CaTi4(AsO4)6 (R-3) by r2SCAN (remark: without LO-TO splitting) -> maximum zone-center phonon frequency (no LO-TO splitting) 998 cm^-1
filled beta-cristobalite-type CsTaN2 (Fd-3m) by PET-OMat-S (machine-learned potential) (remark: without LO-TO splitting) -> maximum zone-center phonon frequency (no LO-TO splitting) 1097 cm^-1
Au2N2C2SO (Pm), +1% biaxial strain in the (001) plane by HSE06+D3 (remark: without LO-TO splitting) -> maximum zone-center phonon frequency (no LO-TO splitting) 2323 cm^-1
ScGaAl3N5 (Imm2) by PET-OMat-S (machine-learned potential) (remark: without LO-TO splitting) -> maximum zone-center phonon frequency (no LO-TO splitting) 780 cm^-1
LaAg(SO4)2 (P-3m1) by r2SCAN (remark: has imaginary modes; without LO-TO splitting) -> maximum zone-center phonon frequency (no LO-TO splitting) 1111 cm^-1
LaPt4Pd (F-43m) by HSE06 (remark: without LO-TO splitting) -> maximum zone-center phonon frequency (no LO-TO splitting) 235 cm^-1
Ti4O3F9 (C2) by PBEsol+U (remark: has imaginary modes; without LO-TO splitting) -> maximum zone-center phonon frequency (no LO-TO splitting) 890 cm^-1
L10 VIr (P4/mmm) by HSE06 (remark: without LO-TO splitting) -> maximum zone-center phonon frequency (no LO-TO splitting) 257 cm^-1
Sr3V2O8 (R-3m) by HSE06 (remark: without LO-TO splitting) -> maximum zone-center phonon frequency (no LO-TO splitting) 926 cm^-1
ScOI (C2/m) by r²SCAN+rVV10 (remark: without LO-TO splitting) -> maximum zone-center phonon frequency (no LO-TO splitting) 570 cm^-1
AuInTe2 (P1) by r2SCAN (remark: without LO-TO splitting) -> maximum zone-center phonon frequency (no LO-TO splitting) 191 cm^-1
TiV3O8 (Cc) by r²SCAN+U (remark: without LO-TO splitting) -> maximum zone-center phonon frequency (no LO-TO splitting) 923 cm^-1
PtAu3Pd3Al (C2/c) by r2SCAN (remark: without LO-TO splitting) -> maximum zone-center phonon frequency (no LO-TO splitting) 232 cm^-1
Ba2BiScO6 (Fm-3m) by r2SCAN (remark: without LO-TO splitting) -> maximum zone-center phonon frequency (no LO-TO splitting) 713 cm^-1
IrAgCu2 (P2/m) by MACE-MPA-0 (machine-learned potential) (remark: without LO-TO splitting) -> maximum zone-center phonon frequency (no LO-TO splitting) 219 cm^-1
Ta2Sn2S7Se (P3m1) by r²SCAN+D3(BJ) (remark: without LO-TO splitting) -> maximum zone-center phonon frequency (no LO-TO splitting) 387 cm^-1
SiC (P3m1), biaxial ε∥ = +1.5%, (11-20) plane by PET-OMAD-S (machine-learned potential) (remark: without LO-TO splitting) -> maximum zone-center phonon frequency (no LO-TO splitting) 879 cm^-1 [lab value: unstrained SiC (3-layer polytype, F-43m): highest zone-centre phonon 795 cm⁻¹ (Raman)]
ZrRuRhGa (F-43m) by PBEsol (remark: without LO-TO splitting) -> maximum zone-center phonon frequency (no LO-TO splitting) 216 cm^-1
Bi3NF6 (Pbcm) by r2SCAN (remark: without LO-TO splitting) -> maximum zone-center phonon frequency (no LO-TO splitting) 647 cm^-1
Ta4N3 (I4/mmm), +1.6% strain applied along the [001] axis by r2SCAN (remark: without LO-TO splitting) -> maximum zone-center phonon frequency (no LO-TO splitting) 586 cm^-1
La2Pt2Hg (Immm), lattice parameters set to La2Pt2Zn values by SevenNet-0 (machine-learned potential) (remark: doubtful: it relaxed to a cell whose proportions differ from the given one's by over 8%; without LO-TO splitting) -> maximum zone-center phonon frequency (no LO-TO splitting) 148 cm^-1
La3ONS2 (C2/m) by r2SCAN (remark: without LO-TO splitting) -> maximum zone-center phonon frequency (no LO-TO splitting) 533 cm^-1
CaCdZnSi2 (I-4m2) by PBEsol (remark: without LO-TO splitting) -> maximum zone-center phonon frequency (no LO-TO splitting) 457 cm^-1
AgTe3 (Im-3m) by r²SCAN+rVV10 (remark: without LO-TO splitting) -> maximum zone-center phonon frequency (no LO-TO splitting) 127 cm^-1